First-principles data

With PBE, we obtain for ordered CdS0.8Se0.2 [R3m] (pressurized to 6 GPa) an electron effective mass of 0.12 m₀.

With LAK, we obtain for CuAu-type In0.5Ga0.5P an electron effective mass of 0.12 m₀. Experiment gives In0.5Ga0.5P (alloy, F-43m) an electron mass of 0.092 m_e (film, optically detected cyclotron resonance).